| Formula | Symmetry | Case | Theory | Atomic volume [Å3/atom] | experiment |
|---|---|---|---|---|---|
| Rb | Im-3m, no. 229 | external pressure of 2 GPa | PET-OMAD-S (machine-learned potential) | 58 | Rb (Im-3m) at ambient pressure: volume = 88.37 Å³/atom (77 K, diffraction) |
| Cs$_{2}$HgPdCl$_{6}$ | I4/mmm, no. 139 | - | r2SCAN+rVV10 | 29 | volume = 30.03 Å³/atom (diffraction) |
| CoOs3Al5 | Cmcm | - | r2SCAN | 13 | - |
| Ba$_{3}$CTe | P4/mbm, no. 127 | - | r2SCAN+rVV10 | 35 | - |
| PtCu3 | Pm-3m | - | MEAM (force field) | 13 | - |
| YbPtAl | Pnma, no. 62 | - | r2SCAN | 19 | - |
| Tl$_{2}$(IO$_{3}$)$_{3}$ | P-1, no. 2 | - | r2SCAN+rVV10 | 17 | - |
| LiB | R-3m, no. 166 | - | r2SCAN | 11 | - |
| NaNbS$_{2}$ | P6$_{3}$/mmc, no. 194 | - | HSE06 | 18 | volume = 17.81 Å³/atom (diffraction) |
| zinc-blende GaP | F-43m, no. 216 | - | PET-MAD-S 1.6 (machine-learned potential) | 20 | volume = 20.24 Å³/atom (diffraction) |
| KNbS$_{2}$ | P6$_{3}$/mmc, no. 194 | - | r2SCAN | 20 | volume = 19.65 Å³/atom (diffraction) |
| AlB2-type TiB2 | P6/mmm | -2.4% uniaxial strain along [1-100] | r2SCAN | 8 | unstrained TiB2 (P6/mmm): volume = 8.55 Å³/atom (diffraction) |